BaGa₂Ge₂ (I4/mmm); GGA-PBEsol; logarithmic mean energy of the phonons that couple 11.7 meV; London penetration depth without defects 38 nm; coherence length without defects 1341 nm; product of λ and the phonons' mean square energy 99 meV²
Li₂Se (lithium selenide) (F4̄3m); r²SCAN; density 3.10 g/cm³; energy above competing phases 218 meV/atom; cohesive energy 3.11 eV/atom; vs lab value: Li2Se (Fm-3m): cohesive energy 224 kcal/mol, or 3.24 eV per atom (298 K); Li2Se (fluorite, Fm-3m): density 2.83 g/cm³ (X-ray)
CaGaO (P4/nmm); r2SCAN+D3(BJ); formation energy -1.93 eV per atom
hexagonal Bi2Ge2Te5 (P-3m1); r2SCAN+D4; formation energy -0.15 eV per atom; vs lab value: formation enthalpy -0.2418 eV/atom (powder, 298 K, EMF of concentration cells)